DFT results

| crystal | space group | experimental value | theory | remark | result |
|---|---|---|---|---|---|
| LiSrIBr2 | P21/m | - | DFT-HSE06 | - | computed smallest direct gap 5.27 eV; computed SOC-corrected band gap 5.01 eV; computed lowest direct bandgap including spin-orbit interaction 5.01 eV |
| Np(P2S6)2 | I41/a | - | DFT-HSE06 | - | computed smallest direct gap 2.28 eV |
| Ba2LaAg5O6 | C2/m, monoclinic | - | DFT-HSE06 | - | computed smallest direct gap 2.42 eV; computed SOC-corrected band gap 2.03 eV |
| TlPmGeCl6 | P-31c | - | DFT-HSE06 | 4f levels left out | computed smallest direct gap 4.65 eV; computed SOC-corrected band gap 4.24 eV; computed lowest direct bandgap including spin-orbit interaction 4.29 eV |
| Co3O2F4 | P21/c, monoclinic | - | DFT-HSE06 | - | computed smallest direct gap 2.51 eV |
| TlBiVI6 | P312, trigonal | - | DFT-HSE06 | - | computed smallest direct gap 2.79 eV; computed SOC-corrected band gap 1.89 eV |
| Fr2UO2S2 | C2/m, monoclinic | - | DFT-HSE06 | - | computed smallest direct gap 2.73 eV; computed SOC-corrected band gap 2.30 eV; computed lowest direct bandgap including spin-orbit interaction 2.38 eV |
| ScWN3 | I4/m | - | DFT-HSE06 | - | computed smallest direct gap 2.30 eV |
| RbNbO3 | P-1 | - | DFT-HSE06 | - | computed smallest direct gap 5.07 eV; computed SOC-corrected band gap 5.07 eV |
| ZnGa2GeN4 | I-42m, tetragonal | ZnGa2GeN4 (alloy, P63mc): band gap = 3.02 eV | DFT-HSE06 | - | computed smallest direct gap 2.99 eV; computed SOC-corrected band gap 2.99 eV |
| ordered Sn0.5Ge0.5O2 | P-421m, tetragonal | - | r2SCANh | - | computed smallest direct gap 2.93 eV; theoretical density 6.71 g cm⁻³; formation energy with respect to competing phases 42 meV/atom |
| LiTlPbF6 | P312, trigonal | - | DFT-HSE06 | - | computed smallest direct gap 4.45 eV; computed SOC-corrected band gap 4.03 eV; computed lowest direct bandgap including spin-orbit interaction 4.26 eV |
| ordered In0.5Al0.5N | Pmc21, orthorhombic | In0.5Al0.5N (alloy, wurtzite, P63mc): optical gap = 2.56 eV (film, sputtered on sapphire, degenerate n-type 10^20-10^21 cm-3, Burstein-Moss shifted) | DFT-HSE06 | - | computed smallest direct gap 2.51 eV; computed SOC-corrected band gap 2.51 eV |
| TaClF8 | Pcca, orthorhombic | - | DFT-HSE06 | - | computed smallest direct gap 5.61 eV; computed SOC-corrected band gap 5.61 eV; computed lowest direct bandgap including spin-orbit interaction 5.61 eV |
| Ba2Zn2P3 | C2/m, monoclinic | - | DFT-HSE06 | - | computed smallest direct gap 0.63 eV; computed SOC-corrected band gap 0.60 eV; computed lowest direct bandgap including spin-orbit interaction 0.63 eV |
| lead bromoiodide | Pnma, orthorhombic | - | DFT-HSE06 | - | computed smallest direct gap 3.45 eV; computed SOC-corrected band gap 2.49 eV; computed lowest direct bandgap including spin-orbit interaction 2.65 eV |
| C7H9N2NaO6 | P-1, triclinic | - | DFT-HSE06 | - | computed smallest direct gap 2.17 eV; computed SOC-corrected band gap 2.17 eV |
| digallium pentatelluride | I4/m, tetragonal | Ga2Te5 (I4/m): smallest direct gap = 1.36 eV (film, optical absorption corrected for scattering) | GW (G0W0 from r2SCAN) | - | computed smallest direct gap 1.66 eV; Z factor at the valence band edge 0.76; quasi-particle pole strength at the conduction band bottom 0.78; computed SOC-corrected band gap 1.58 eV; computed lowest direct bandgap including spin-orbit interaction 1.61 eV |
| Cs2H2Cl3F | Fmm2, orthorhombic | - | DFT-HSE06 | - | computed smallest direct gap 6.23 eV; computed SOC-corrected band gap 6.22 eV |
| lanthanum monosilicate | P21/c, monoclinic | - | DFT-HSE06 | - | computed smallest direct gap 6.30 eV |
| Tl2PaBr6 | P21/c, monoclinic | - | DFT-HSE06 | - | computed smallest direct gap 3.25 eV |
| Rb3K3NiBr8 | R-3m | - | DFT-HSE06 | - | computed smallest direct gap 4.13 eV |
| NaAg3Cl4 | I-42m, tetragonal | - | DFT-HSE06 | - | computed smallest direct gap 3.17 eV; computed SOC-corrected band gap 2.77 eV |
| NaBr11 | P-1, triclinic | - | DFT-HSE06 | - | computed smallest direct gap 2.76 eV; computed SOC-corrected band gap 2.59 eV |
| MgCdZnF6 | P42nm, tetragonal | - | HSEsol | - | computed smallest direct gap 6.61 eV; computed SOC-corrected band gap 6.22 eV; theoretical density 4.76 g cm⁻³; formation energy with respect to competing phases 23 meV/atom |
| YSb3Te6 | P21/m, monoclinic | - | DFT-HSE06 | - | computed smallest direct gap 0.80 eV |
| UTiF7 | P21, monoclinic | - | r2SCAN+U | - | computed smallest direct gap 0.93 eV; computed SOC-corrected band gap 0.87 eV |
| tellurium(IV) fluoride | P212121, orthorhombic | - | DFT-HSE06 | - | computed smallest direct gap 5.88 eV; computed SOC-corrected band gap 5.70 eV; computed lowest direct bandgap including spin-orbit interaction 5.70 eV |
| LiSr2PuSe4 | P2/m | - | DFT-HSE06 | - | computed smallest direct gap 1.88 eV |
| chalcopyrite zinc tin diphosphide | I-42d, tetragonal | band gap = 1.66 eV (298 K, direct) | HSE06+D3 | - | computed smallest direct gap 1.90 eV |
| SrMnPF | P4/nmm, tetragonal | - | DFT-HSE06 | - | computed smallest direct gap 1.99 eV |
| TlScSeS | R3m, rhombohedral | - | DFT-HSE06 | - | computed smallest direct gap 2.47 eV; computed SOC-corrected band gap 0.99 eV; computed lowest direct bandgap including spin-orbit interaction 2.43 eV |